First-principles data

Ga9Ni2Tm3 (Immm) by r2SCAN meta-GGA (remark: 4f levels left out) → calculated energy gap 0.00 eV
PtMgTe2 (Immm) by HSE06 hybrid DFT → calculated energy gap 0.00 eV
β-BiAgSe2 by HSE06 hybrid DFT → calculated energy gap 0.72 eV [experimental value: BiAgSe2 (P-3m1): band gap 0.6 eV (at an unstated temperature)]
HfSnP2O8 (C2/m) by HSE06 hybrid DFT → calculated energy gap 5.12 eV